Simulation summary

Formula	Space group	System	Theory	Remark	Result	experiment
lead cadmium iodide (Pb₂CdI₆)	P-31m, no. 162	-1.5% biaxial strain in the (0001) plane	rVV10	without LO-TO splitting	maximum zone-center phonon frequency (no LO-TO splitting) 118 cm⁻¹	-
potassium gold hydride (K₇AuH₅)	Cmcm, no. 63	-	r²SCAN+rVV10	-	average Bader volume per K atom 25.1 Å3; average Bader volume per Au atom 54.8 Å3; average Bader volume per H atom 21.3 Å3	-
rocksaline MgMoN₂	-	point defect Be_Mg, 1 in 8	DD-RSH-CAM	-	calculated widest DOS gap near the Fermi level EF 1.189 eV; calculated E_LUMO − E_HOMO 1.189 eV	-
ordered TiGe₀.₂₅Si₁.₇₅	P-1, no. 2	(010) face, terminated by GeSi₃ over 4 Ti	r2SCAN	-	specific surface energy 1.61 J/m2	-
CNAS (Ca₃Al₃NbSi₂O₁₄)	-	point defect V_O, site 2d at 1/3 2/3 0.78	HSE06	further charges may be stable	(0/+2) CTL above the VBM 3.98 eV; (0/+2) CTL below the CBM 1.61 eV	-
W₅Si₃/diamond(110) contact	-	-	r²SCAN with HSE06 band edges	this method failed its lab check	φBn 4.43 eV; φBp 0.87 eV	-
AlB2-type CrB₂	P6/mmm, no. 191	-	SCAN	-	spin moment per Cr atom 1.90 μ_B	ordered moment = 0.5 μB (hexagonal C32 (AlB2-type), single crystal, for Cr, neutron scattering)
Co3NiAs4	Pm	-	r2SCAN	-	average Bader volume per Co atom 10.6 Å3; average Bader volume per Ni atom 10.8 Å3; average Bader volume per As atom 16.4 Å3	-